Simulation summary

Formula & Symmetry & System & Theory & Remark & Result & experiment \\
\hline
ZrBi$_{2}$O$_{5}$ & Pnma & - & r2SCAN & - & energy spacing of the two uppermost valence bands 0.27 eV & - \\
Mg$_{2}$SnF$_{6}$ & P$\bar{6}$2m & uniaxial strain ε = +0.5% along [0001] & PBE0@PBE & - & calculated E$_{gap}$ 5.93 eV & - \\
RbSbB$_{2}$O$_{6}$ & Cc & - & r2SCAN & - & ΔE$_{hull}$ 0.0 meV/atom; cohesive energy (E$_{coh}$) 5.48 eV/atom; D$_{calc}$ 4.21 g/cm³; E$_{form}$ (SOC) -2.204 eV/atom & - \\
C$_{11}$H$_{17}$N$_{3}$O$_{3}$ & Pc & - & r²SCAN+rVV10 & - & electron occupation of the 2p subshell per carbon atom 2.7; centre of gravity of the occupied C 2p states with respect to the top of the valence band -5.16 eV; electron occupation of the 1s subshell per hydrogen atom 0.7; centre of gravity of the occupied H 1s states with respect to the top of the valence band -5.05 eV; electron occupation of the 2p subshell per oxygen atom 4.6; centre of gravity of the occupied O 2p states with respect to the top of the valence band -3.08 eV & - \\
La$_{8}$AsSe$_{3}$S$_{4}$ & R$\bar{3}$m & - & r²SCAN+rVV10 & - & calculated E$_{gap}$ 0.00 eV & - \\
Ba$_{2}$Si$_{3}$O$_{8}$ & P2$_{1}$ & electrons & HSE06+SOC & - & maximum power factor per unit relaxation time (PF/τ) at room temperature 2.8 ×10¹⁰ W/(m K² s); maximum power factor per unit relaxation time (PF/τ) at 600 K 8.0 ×10¹⁰ W/(m K² s); maximum power factor per unit relaxation time (PF/τ) at 900 K 12 ×10¹⁰ W/(m K² s) & - \\
Zn$_{2}$Mg$_{7}$Ca$_{3}$ & R$\bar{3}$m & - & r2SCAN & - & orbital-resolved DOS at E$_{F}$ for Ca 3d (eV⁻¹ per Ca atom) 0.88; orbital-resolved DOS at E$_{F}$ for Zn 3d (eV⁻¹ per Zn atom) 0.005 & - \\
Mo$_{2}$RuSe$_{4}$ & P$\bar{1}$ & substitutional I on the Se site, 2i site, fractional coordinates 0.28, 0.79, 0.78, growth regime where this defect forms most readily & r²SCAN with HSE06 band edges & - & defect formation energy ΔH$_{D}$,q (q = +1, E$_{F}$ = E$_{V}$) 0.30 eV; defect formation energy ΔH$_{D}$,q (q = 0, E$_{F}$ = E$_{V}$) 1.18 eV & - \\
Al$_{3}$Co$_{4}$Ge & Pmmm & uniaxial strain ε = -2% along [001] & WC & - & magnetic moment 0.00 Bohr magnetons per atom & - \\
YBaSi$_{2}$ & Cmcm & - & r2SCAN & - & DOS at E$_{F}$ 0.14 per eV per atom & - \\
cubic perovskite FeLaO$_{3}$ & - & - & PBEsol & doubtful; without LO-TO splitting & top zone-centre optical mode 652 1/cm & FeLaO3 (Pnma): highest zone-centre phonon 642 cm⁻¹ (at 80 K, by Raman scattering, on a powder) \\
ceria (CeO2) & Fm-3m & interstitial Mo & DD-RSH-CAM & - & emission linewidth at room temperature for electron capture by the +3 charge state 0.44 eV & - \\
Ga$_{3}$Rh & Cmcm & - & r2SCAN & - & electron occupation of the 4d subshell per rhodium atom 8.4; rhodium 4d band centre (filled states only, Fermi level at zero) -3.00 eV; electron occupation of the 4s subshell per gallium atom 1.1; gallium 4s band centre (filled states only, Fermi level at zero) -6.33 eV; electron occupation of the 4p subshell per gallium atom 1.9; gallium 4p band centre (filled states only, Fermi level at zero) -4.18 eV & - \\
Ca$_{4}$BaTe$_{5}$ & C2/m & - & r²SCAN+rVV10 & - & ω$_{max}$ 214 1/cm; frequency of the highest longitudinal optical (LO) mode at the Γ point 213 1/cm; average phonon frequency 115 1/cm; Θ$_{D}$ from the first moment of the phonon DOS 222 K; widest phononic band gap 0 1/cm; energy of zero-point lattice vibrations 21.5 meV/atom & - \\
In$_{4}$Zn$_{2}$Sc$_{3}$ & C2/m & - & r2SCAN & - & DOS at E$_{F}$ 0.48 per eV per atom & - \\
BiTeO$_{4}$ & C2 & substitutional Ge on the Bi site (site 3 of 3), substituted fraction x = 1/4 & HSE03 & - & calculated electronic gap between occupied and empty levels 0.985 eV; net spin magnetization integrated over the cell 1 Bohr magnetons; largest atomic spin magnetic moment 0.258 Bohr magnetons & - \\
Ca5Al6O14 & Cmc21 & - & r2SCAN & - & bulk modulus K 112 GPa & - \\
Np$_{2}$CaBa$_{3}$O$_{9}$ & C2/m & - & r²SCAN shifted to the HSE06 gap & - & n(0) 1.99; ion-clamped dielectric constant 3.95; index of refraction at 589 nm 2.03; long-wavelength Δn 0.017; optical anisotropy Δn (589 nm) 0.020; Abbe coefficient 30 & - \\
B17C5 & C2 & - & r2SCAN & - & magnetic moment 0.00 Bohr magnetons per atom & - \\
PtY$_{2}$Si$_{3}$ & Fmmm & - & r2SCAN & - & DOS at E$_{F}$ 0.42 per eV per atom & - \\
MoVCrO$_{7}$ & P$\bar{1}$ & absolute temperature 600 K & r²SCAN+U & - & cubic anharmonic force as a percentage of the harmonic force at classical thermal displacements 20 & - \\
Cd$_{3}$S$_{2}$Se & Immm & neutral Se on the S site, cell size N$_{atoms}$ = 30 & PBEsol & - & density of states within about 0.4 eV of the Fermi energy 0.229 states/eV per atom & - \\
UMoC2 & Pnma & (001) surface, 16.5 Å film & LDA+SOC & - & calculated E$_{gap}$ 0.00 eV & - \\
interface of In$_{0.125}$Ga$_{0.875}$As$_{0.125}$Sb$_{0.875}$ with Al$_{x}$Ga$_{1-x}$Sb (x = 0.25) (substrate: GaSb(001)) & - & - & HSE06+SOC & - & conduction band offset (Al$_{0.25}$Ga$_{0.75}$Sb relative to In$_{0.125}$Ga$_{0.875}$As$_{0.125}$Sb$_{0.875}$) 0.391 eV; valence band offset (In$_{0.125}$Ga$_{0.875}$As$_{0.125}$Sb$_{0.875}$ relative to Al$_{0.25}$Ga$_{0.75}$Sb) 0.0847 eV; calculated band gap E$_{g}$ of In$_{0.125}$Ga$_{0.875}$As$_{0.125}$Sb$_{0.875}$ 0.404 eV; calculated band gap E$_{g}$ of Al$_{0.25}$Ga$_{0.75}$Sb 0.880 eV & - \\